Formula, Symmetry, System, lab value, Theory, Remark, Result
Ag3In(PO4)2, C2/m, -, -, r²SCAN, -, ΔH_f -1.67 eV/atom
ScPdSn, P-62m, -, -, r²SCAN, -, interband part of Im ε(ω) at a photon energy of 0.5 eV 5.3; interband part of Im ε(ω) at a photon energy of 0.75 eV 18; interband part of Im ε(ω) at a photon energy of 1 eV 35; interband part of Im ε(ω) at a photon energy of 1.25 eV 28; interband part of Im ε(ω) at a photon energy of 1.5 eV 21; interband part of Im ε(ω) at a photon energy of 2 eV 22
CsLiCu2Br4, I222, "+1% uniaxial strain along [100], other dimensions held", -, GGA-PBEsol, -, min. optical phonon freq. at Γ (imag. as negative) 16.24 cm-1; mean electronic dielectric constant ε_∞ 3.319; direction-averaged n(0) 1.822
Cs2TeI3Cl3, Fmm2, -, -, GGA-PBEsol, doubtful, harmonic average of the effective mass of holes over crystal directions 1.240 m_0
alpha-manganese(II) sulfate, -, at 300 K, -, r2SCAN+U, -, frequency below which phonons contribute 50% of κ_L 76 cm-1; frequency below which phonons contribute 90% of κ_L 178 cm-1
Zn2SiS4, I-42m, -, -, r²SCAN, signs depend on the cell's orientation, piezoelectric strain constant d14 2.5 pC/N; piezoelectric strain constant d36 5.3 pC/N
SrPt2CuSi2, P-3m1, -, -, r²SCAN, -, g(E_F) 0.31 per eV per atom
Al3SbS4Se2, Cm, -, -, GGA-PBEsol, -, harmonic average of the effective mass of holes over crystal directions 0.813 m_0; G_VRH 13.43 GPa; VRH Young's modulus 33.93 GPa; Hill-averaged Poisson ratio 0.264; longitudinal sound speed in the polycrystalline material 3.622 km s⁻¹
Tb4Pt3Cu, Pm, V_Cu[0] center, -, r²SCAN, 4f moments left out, total magnetic moment change ΔM upon vacancy formation 0.00 μ_B
cobalt arsenic sulfide (CoAsS), Pmn21, p-type conduction, -, r2SCAN with spin–orbit coupling, "The undoped crystal's own electrons and holes change the coefficient by 10 μV/K or more up to 10¹⁹ per cm³ at 300 K, up to 10²⁰ at 600 K and up to 10²⁰ at 900 K, and the second set's often at heavier doping and lower temperature too. Those values hang on the gap, and on giving electrons and holes the same relaxation time. r2SCAN usually makes a gap too narrow. HSE06 gives these bands a gap of 0.78 eV", Seebeck coefficient at 600 K and a carrier concentration of 1e+18 cm⁻³ 39 μV K⁻¹; Seebeck coefficient at 600 K and a carrier concentration of 1e+19 cm⁻³ 66 μV K⁻¹; Seebeck coefficient at 600 K and a carrier concentration of 1e+20 cm⁻³ 137 μV K⁻¹; Seebeck coefficient at 600 K and a carrier concentration of 1e+21 cm⁻³ 43 μV K⁻¹
W3Cr13, Amm2, -, -, r²SCAN, -, density of states at the Fermi level with spin-orbit coupling 0.16 per eV per atom; cohesive energy with SOC 4.14 eV/atom
YAuSn, P63mc, -, -, HSE06 with spin–orbit coupling, -, intrinsic S at 300 K -15 μV K⁻¹; intrinsic S at 600 K -20 μV K⁻¹; intrinsic S at 900 K -19 μV K⁻¹
silver(I) dichromate (Ag2Cr2O7), C2/m, -, -, r²SCAN, -, 4d orbital population per Ag atom (occupied states) 9.7; band center ε_4d − E_VBM of occupied Ag states -1.75 eV; 3d orbital population per Cr atom (occupied states) 3.9; band center ε_3d − E_VBM of occupied Cr states -4.84 eV; 2p orbital population per O atom (occupied states) 4.7; band center ε_2p − E_VBM of occupied O states -3.72 eV
VPt3S2Se6, -, two-dimensional (2D) nanosheet, -, r2SCAN+D3(BJ), -, EA 5.09 eV
51ZnO–20.3Ga2O3–10.5In2O3–18.3SnO2 glass (mol%), -, -, -, r2SCAN with HSE06's shift, a learned potential made the glass, n at 633 nm 2.041
β-K2SO4-type Cs2SeO4, Pnma, -, -, r²SCAN, -, electron polaron coupling constant α 4.45; electron polaron binding energy E_p 117 meV; electron polaron effective mass 1.6 m_0; average energy of the polar longitudinal-optic modes 25 meV
Na2FeF5, C2/c, -, -, r2SCAN+U, -, hole effective mass at 2° from the a axis 34 m_0; effective hole mass parallel to b 46 m_0
Ca3Zn3Te2O12, Ia-3d, Zn vacancy, -, r2SCAN with HSE06 band edges, -, (4+/2+) level relative to the valence band maximum 0.42 eV; (4+/2+) level's depth below the conduction band minimum 3.81 eV; (2+/+) level relative to the valence band maximum 1.24 eV; (2+/+) level's depth below the conduction band minimum 2.99 eV; (-/2-) level relative to the valence band maximum 2.00 eV; (-/2-) level's depth below the conduction band minimum 2.23 eV
La2Pd4CuAl3, P-4m2, -, -, r²SCAN, -, interband part of Im ε(ω) at a photon energy of 3 eV 6.7; interband part of Im ε(ω) at a photon energy of 5 eV 5.4
GeO2, Pna21, +0.5% uniaxial strain along [100], unstrained GeO2 (P42/mnm): volume = 9.26 Å³/atom (diffraction), HSE, -, V/N 16.2 Å3/atom
SrPd4SnP2, P4/mmm, -, -, r²SCAN, -, unscreened Drude plasma frequency ħω_p 4.69 eV; smallest eigenvalue of the unscreened plasma frequency tensor 3.96 eV; lowest plasmon energy 14.17 eV; localized surface plasmon resonance quality factor −ε_1/ε_2 at 633 nm 0.57; total solar absorptance of an opaque surface 43 %; visible light transmittance of a 10 nm film 46 %
AgScSe2, P-3m1, -, -, r²SCAN, -, mean Bader charge on silver atoms 0.42 e; mean Bader charge on scandium atoms 1.78 e; mean Bader charge on selenium atoms -1.10 e
K2AgIn3Se6, C2/c, -, -, r2SCANh, -, lattice constant a 11.801 Å; b lattice parameter 11.783 Å; c lattice constant 21.347 Å; lattice parameter β 98.19 °
Cu2RuO3, C2/m, -, -, r²SCAN, -, V/N 11.1 Å3/atom